DFT results

| Crystal | Symmetry | Case | Theory | Remark | Result | experiment |
|---|---|---|---|---|---|---|
| AgCrSe2 | P-3m1, trigonal | - | HSE06 hybrid DFT | - | computed smallest direct gap 1.01 eV | AgCrSe2 (R3m): smallest direct gap 0.84 eV (film, 100 nm, optical absorption edge) |
| VPd6Cu5 (010) | Cmmm, orthorhombic | film 11.7 angstroms in thickness | optPBE-vdW | doubtful: it includes the strain energy of another functional's geometry | surface energy 1.52 J m-2 | - |
| Hg2PdCu3 | P-3m1 | - | PET-OMat-S (machine-learned potential) | - | wavenumber of the lowest-lying optical phonon at the Brillouin zone centre (negative if imaginary) 54.89 1/cm | - |
| ordered Ga0.5Al1.5AsBi | Cm, monoclinic | - | r2SCAN meta-GGA | - | computed Eg 0.00 eV | - |
| CaY2Zn4Si4 | Immm, orthorhombic | - | r2SCAN meta-GGA | - | g(EF) 0.32 per eV per atom | - |
| K8Au2OSe | Cmmm, orthorhombic | - | r2SCAN meta-GGA | - | imaginary part of the interband dielectric function at 0.5 eV 19; imaginary part of the interband dielectric function at 0.75 eV 13; imaginary part of the interband dielectric function at 1 eV 3.7; imaginary part of the interband dielectric function at 1.25 eV 1.2; imaginary part of the interband dielectric function at 1.5 eV 0.51; imaginary part of the interband dielectric function at 2 eV 1.0 | - |
| CaPbMnBr6 | P-31c, trigonal | - | r2SCAN+U+rVV10 | - | spacing between the uppermost valence band and the next one of like spin 0.24 eV | - |
| SrLaAgTe2S | Cmcm, orthorhombic | p-type carriers | r2SCAN+SOC | - | maximum power factor per unit relaxation time (PF/τ) for Seebeck magnitudes ≥ 100 μV/K at 300 K 6.1 ×10¹⁰ W/(m K² s) | - |
| Sc2TeO6 | P321, trigonal | - | r2SCAN shifted to the HSE06 gap | - | ordinary refractive index at 589 nm 1.98; refractive index at 589 nm for light polarized along c 1.95 | - |
| Rb2KCu3Sb2 | R-3m, rhombohedral | - | r2SCAN meta-GGA | - | median optical transition energy E_med 3.407 eV | - |
| In3P2Sb | I4/mmm | - | HISS | - | DOS near EF (about ±0.2 eV) 0.368 states/eV per atom | - |
| orthorhombic SrCeO3 | - | - | r2SCAN meta-GGA | - | Ce 5d orbital occupancy per atom 1.5; occupied Ce 5d band centre relative to the VBM -2.14 eV; Ce 4f orbital occupancy per atom 0.9; occupied Ce 4f band centre relative to the VBM -0.83 eV; O 2p orbital occupancy per atom 4.9; occupied O 2p band centre relative to the VBM -1.29 eV | - |
| hexagonal Ga2S3 (10-10) | - | - | r2SCAN meta-GGA | - | surface energy 0.49 J m-2 | - |
| EuGd2BeO5 | P21/c | - | r2SCAN meta-GGA | - | ∂Eg/∂p -1.5 meV/GPa; computed volumetric deformation potential of the energy gap 0.22 eV; computed change in the smallest direct energy gap per unit volumetric strain 0.19 eV; logarithmic volume derivative of the magnetic moment 0.03; bulk modulus 148 GPa | - |
| orthorhombic CsO(011) on rhombohedral Al2O3(0001) | - | - | r2SCAN+rVV10 | - | work of separation 1.26 J m-2; shortest interatomic distance across the interface 1.79 Å; interface dipole -2.32 eV | - |
| YRu4As6P6 | R-3, rhombohedral | - | SevenNet-l3i5 (machine-learned potential) | - | G_Hill 38.91 GPa; Young's modulus E in the Hill approximation 106.8 GPa; highest zone-center phonon frequency of the computed cell 371.6 1/cm; formation energy referenced to the Im-3 phases of YRu4P12 and YRu4As12 23.74 meV per atom; ν_VRH 0.372; polycrystalline longitudinal sound velocity 5.414 km/s | - |
| Cs3KPu2Br9 | C2/m, monoclinic | - | r2SCAN+rVV10 | - | mean atomic volume 40.3 A^3/atom | - |
| RbInVBr6 | P-31c, trigonal | - | r2SCAN+U+rVV10 shifted to the HSE06 gap | - | zero-frequency electronic refractive index 1.84; clamped-ion dielectric permittivity ε(∞) 3.38; real part of the complex refractive index at 589 nm 1.91; static electronic birefringence 0.060; optical birefringence at 589 nm 0.103; absorption threshold for vertical transitions at α = 1 μm⁻¹ 2.81 eV | - |
| Ba3Rh(CN)3 | P63/m | holes | HSE06+SOC | - | maximum power factor per unit relaxation time (PF/τ) at 300 K 18 ×10¹⁰ W/(m K² s); maximum power factor per unit relaxation time (PF/τ) at 600 K 27 ×10¹⁰ W/(m K² s); maximum power factor per unit relaxation time (PF/τ) at 900 K 31 ×10¹⁰ W/(m K² s) | - |
| Pt2AgAu | C2/m, monoclinic | - | r2SCAN meta-GGA | - | g(EF) 0.44 per eV per atom | - |
| cubic MgAl2O4(110) on a tetragonal AlGaAs2(112) [zincblende (110)] substrate | - | - | r2SCAN+rVV10 with HSE06 band edges | - | valence band lineup (MgAl2O4 measured from AlGaAs2) -3.91 eV; conduction band lineup (MgAl2O4 measured from AlGaAs2) 1.61 eV | - |
| MgIn2GeN4 | I-42m | - | r2SCAN meta-GGA | - | hydrogenic donor binding energy 18.4 meV; donor Bohr radius 36.6 Å; static relative permittivity εr screening a point charge 10.7 | - |
| Y2Zn2TaN5 | Cm, monoclinic | - | r2SCAN meta-GGA | - | computed Eg 0.82 eV | - |
| Y4ZrCu5 | P4/mmm | - | r2SCAN meta-GGA | - | mean atomic volume 20.0 A^3/atom | - |